Calculated properties

## ordered Hf$_{0.5}$Ti$_{0.5}$C (R-3m)
GGA-PBEsol results
calculated band gap: 0.00 eV

## Ir3 Mg2 Si1 (P6$_3$/mmc)
r²SCAN results
volume per atom: 15.3 A^3/atom

## Ni1 Pd1 S4 (C2/c)
r²SCAN+rVV10 results
volume-normalized absorption cross section of a small nanosphere in water (400–700 nm): 11 μm²/μm³
volume-normalized absorption cross section of a small nanosphere in water (700–1350 nm): 5.2 μm²/μm³

## Cd1 S1 Sn1 (P2$_1$/m)
r²SCAN+rVV10 results
net magnetization: 0.00 μB/atom

## CrAsO4 (Cmcm)
r²SCAN+U results
44 component of the elastic stiffness tensor in Voigt notation: 105 GPa
55 component of the elastic stiffness tensor in Voigt notation: 74.0 GPa
66 component of the elastic stiffness tensor in Voigt notation: 58.3 GPa

## Al8 Co1 Cu2 (C2/m)
r²SCAN results
volume per atom: 14.8 A^3/atom

## V3W5 (Im-3m)
PET-MAD-S 1.6 (machine-learned potential) results
volume per atom: 15.0 A^3/atom

## Th2N2Te (I4/mmm), (101) surface, ending in Th over N, from the bulk band edges
HSE results
surface electron affinity (EA): 0.90 eV

## tin diselenide (P-3m1), temperature: 300
Boltzmann equation in PET-MAD, on a structure that the potential relaxed and DFT didn't results
relative coherence contribution to the lattice thermal conductivity at 300 K (BTE, machine-learned potential): 1.68 %
four-phonon scattering rate normalized to the total rate for heat-carrying phonons at 300 K (BTE with MLP force constants): 5.3 %
phonon mean free path at 50% cumulative lattice thermal conductivity at 300 K (BTE, machine-learning potential): 22.5 nm
lattice contribution to the a-axis thermal conductivity at 300 K (MLFF + BTE): 7.30 W/(m·K)
b-axis lattice thermal conductivity at 300 K (machine-learned interatomic potential, phonon BTE): 7.30 W/(m·K)
phonon thermal conductivity along the c axis at 300 K from the BTE with an ML potential: 0.65 W/(m·K)
experiment: thermal conductivity = 6.9 W/(m K) (single crystal, in the basal plane, 300 K, laser flash), thermal conductivity = 0.9 W/(m K) (single crystal, along c, 300 K, laser flash)

## Au3 Ga2 Mg3 (C2/m)
r²SCAN results
11 component of the elastic stiffness tensor in Voigt notation: 134 GPa
12 component of the elastic stiffness tensor in Voigt notation: 69.3 GPa
13 component of the elastic stiffness tensor in Voigt notation: 47.9 GPa
22 component of the elastic stiffness tensor in Voigt notation: 91.1 GPa
23 component of the elastic stiffness tensor in Voigt notation: 76.7 GPa
33 component of the elastic stiffness tensor in Voigt notation: 123 GPa

## Co1 Ni1 Si4 (P4/mmm)
r²SCAN results
pressure coefficient dω/dp of the highest optical phonon: 4.0 cm-1/GPa
γ$_i$ of the highest-frequency mode: 1.71
minimum phonon Gruneisen parameter with a low-frequency cutoff of 50 cm-1: 1.46
bulk modulus: 188 GPa

## Co1 Li4 O6 Pd1 (C2)
r²SCAN+U results
m*$_{DOS}$ (electrons): 12 m₀
conduction band effective density of states N$_c$ at 300 K: 1.1e+21 cm^-3
energy difference from the first conduction band to the next with the same spin: 0.12 eV
effective hole mass: 3.2 m₀
valence band DOS mass: 3.1 m₀
N$_v$ at 300 K: 1.3e+20 cm^-3

## P42/mnm GeO2(101) on P-3c1 Mg4Ta2O9(0001)
r²SCAN+rVV10 results
work of separation: 0.871 J/m^2
minimum atom–atom distance between film and substrate: 2.04 angstrom
potential step due to the interface dipole: 0.121 eV

## Ba2 Ge3 Zn1 (P6$_3$/mmc)
r²SCAN results
(ρλ)_max (worst transport axis): 305 ×10⁻¹⁶ Ω m²

## Mg1 O9 Os2 Sr3 (P-3m1)
r²SCAN results
shortest Os–O distance: 1.91 angstrom
shortest Mg–O distance: 2.03 angstrom
shortest Sr–O distance: 2.73 angstrom

## K3PaSn2Te6 (C2/m)
r²SCAN+rVV10 results
splitting of the top two valence bands: 0.42 eV